Calculated properties

Compound & Space group & Functional & Atomic volume [Å³/atom] & experiment \\
\hline
orthorhombic CuGeO$_{3}$ & - & r²SCAN & 12.2 & volume 11.98 Å³/atom (diffraction) \\
Fe$_{6}$NiIr & P4/mmm, #123 & r²SCAN & 12.2 & - \\